First-principles data

When fergusonite neodymium niobate is calculated with r2SCAN, at 300 K with vibrations, the mean atomic volume at T = 300 K (r²SCAN, lattice vibrations included) is 13.63 Å3/atom. Measurements on it find a volume of 13.14 Å³/atom (diffraction).

We ran r2SCAN, at 300 K with vibrations on Li$_2$HF (space group R$\bar{3}$m) and found that its mean atomic volume at T = 300 K (r²SCAN, lattice vibrations included) is 8.53 Å3/atom.

When AcTeBr (space group P4/nmm) is calculated with r2SCAN+rVV10, at 300 K with vibrations, the mean atomic volume at T = 300 K (r²SCAN, lattice vibrations included) is 33.41 Å3/atom.

We ran r2SCAN, at 300 K with vibrations on Na$_2$Sr$_2$PbO$_5$ (space group P$\bar{1}$) and found that its mean atomic volume at T = 300 K (r²SCAN, lattice vibrations included) is 15.46 Å3/atom.